Q: What does r²SCAN+U shifted to the HSE06 gap give for CdInCrO4 (Imma)?
A: The onset of direct absorption at 1 per μm is 3.76 eV, the calculated onset above band gap is 0.88 eV, the onset of direct absorption at 10 per μm is 4.24 eV, the direct absorption at 589 nm is 0.00 per μm and the efficiency of an ideal solar cell 0.5 μm thick by direct absorption is 0.9 %.

Q: What does r2SCAN give for V3Ru5CuGe (R3m)?
A: The density is 10.02 g/cm³, the energy above competing phases is -20 meV/atom, the cohesive energy is 5.67 eV/atom and the states at Fermi level is 0.11 per eV per atom.

Q: What does r2SCAN give for CaAm2(BO3)2 (C2/m)?
A: The sizes of spin moments (with spin-orbit coupling, Am) is 6.13 μB and the net spin moment (with spin-orbit coupling) is 13.73 μB per formula unit.

Task: estimate the HSE06 result for a random alloy of Cd0.125Mg0.875GeAs2 (I-42d).
Answer: calculated band gap 1.42 eV

Task: estimate the r²SCAN+rVV10 result for tetragonal GeO2(110) covered by tetragonal MoSi2(101), fit 3.
Answer: shortest distance across 1.70 Å and interface dipole -0.837 eV

Q: What does HSE06 give for HfZr4Se5Te5 (P3m1)?
A: The density of states within about 0.4 eV of the Fermi level is 0.159 states/eV per atom.

Task: estimate the r²SCAN+rVV10 result for Cs2Sn2Sb2Te (C2/m).
Answer: interband ε2 (3 eV) 7.6 and interband ε2 (5 eV) 6.5

Task: estimate the r²SCAN+rVV10 result for AuSbSe (Pca21).
Answer: hole mass (along a) 0.35 m_e, hole mass (along c) 0.47 m_e and hole mass (along b) 2.2 m_e

Task: estimate the r2SCAN result for Ca2ZnWO6 (C2/m).
Answer: nearest neighbours (W–O) 1.91 Å, nearest neighbours (Zn–O) 2.06 Å and nearest neighbours (Ca–O) 2.30 Å

Task: estimate the r2SCAN result for BaIn2Sb4 (Pnma).
Answer: bulk modulus 33 GPa

Task: estimate the r²SCAN+rVV10 result for GeAs2Te4 (R-3m).
Answer: volume 27.8 Å³/atom

Task: estimate the r2SCAN result for full-Heusler LiIrGa2.
Answer: volume 13.7 Å³/atom
As measured, it has a volume of 13.53 Å³/atom (diffraction).

Q: What does r²SCAN+rVV10 give for cubic BAs(110) covered by cubic ScAl3(110)?
A: The shortest distance across is 2.18 Å and the interface dipole is -1.40 eV.

Q: What does r2SCAN give for Hf2SnO5 (P-1)?
A: The density is 8.77 g/cm³, the energy above competing phases is 130 meV/atom and the cohesive energy is 6.85 eV/atom.

Task: estimate the PBEsol result for Sr4TeSe3 (R-3m).
Answer: volume 31.2 Å³/atom

Q: What does r2SCAN give for In2Se2S (P61) (temperature: 300)?
A: The lattice thermal conductivity in its best direction at 300 K by the Boltzmann equation in r2SCAN is 1.66 W/(m K), the mean lattice thermal conductivity with one isotope of each element at 300 K by the Boltzmann equation in r2SCAN is 1.61 W/(m K), the share of the heat-carrying phonons' scattering that is by four-phonon collisions at 300 K by the Boltzmann equation in r2SCAN is 8.6 %, the free path beyond which half of the heat is carried at 300 K by the Boltzmann equation in r2SCAN is 79.9 nm, the lattice thermal conductivity along a at 300 K by the Boltzmann equation in r2SCAN is 1.56 W/(m K) and the lattice thermal conductivity along b at 300 K by the Boltzmann equation in r2SCAN is 1.56 W/(m K).

Q: What does r2SCAN give for La2Pt2O7 (Fd-3m)?
A: The rms displacement along one axis at 0 K (La) is 0.033 Å, the rms displacement along one axis at 0 K (Pt) is 0.025 Å and the rms displacement along one axis at 0 K (O) is 0.054 Å.

Task: estimate the HSE06 result for copper sulphate (Pnma).
Answer: sizes of the largest moments within atomic spheres (Cu) 0.80 μB
Experiment gives it an ordered moment of 0.83 μB (for Cu, 4.2 K).

Task: estimate the r2SCAN result for TiC6 (R-3m).
Answer: shear modulus 166 GPa and Young's modulus 403 GPa

Task: estimate the r²SCAN with HSE06 band edges result for an antimony-for-germanium substitution in wurtzite-derived magnesium germanium nitride.
Answer: unpaired electrons (charge +1) 0.00, unpaired electrons (charge 0) 1 and unpaired electrons (charge -1) 0.00

Q: What does r²SCAN with HSE06 band edges give for a lanthanum-for-calcium substitution in calcium metagermanate perovskite (Pnma) (at the chemical potential limit most favorable to the defect) (remark: further charges may be stable)?
A: The formation energy with Fermi level in mid gap is -0.87 eV.

Task: estimate the HSE06 result for the yttrium self-interstitial in YAgSe2 (P212121) (remark: From another starting structure this defect rearranged the whole cell, so a lower form exists, its energies are upper limits, and its levels may be wrong).
Answer: transition level above valence band (+3/+2) 1.44 eV, transition level below conduction band (+3/+2) 0.61 eV, transition level above valence band (+2/+1) 1.86 eV, transition level below conduction band (+2/+1) 0.20 eV, transition level above valence band (+1/0) 1.91 eV and transition level below conduction band (+1/0) 0.15 eV

Task: estimate the r²SCAN+rVV10 result for Co2Ga2Se5 (P-3m1).
Answer: elastic constant C13 18.29 GPa, elastic constant C33 59.56 GPa, elastic constant C44 13.89 GPa, largest spin moment on one atom 1.183 μB, orbital moment of the most magnetic element 0.040 μB and Poisson's ratio (Hill average) 0.269

Q: What does r2SCAN give for K2Na2Ca2Hg2BiSbAs2 (Pmn21)?
A: The shear modulus is 20 GPa and the Young's modulus is 49 GPa.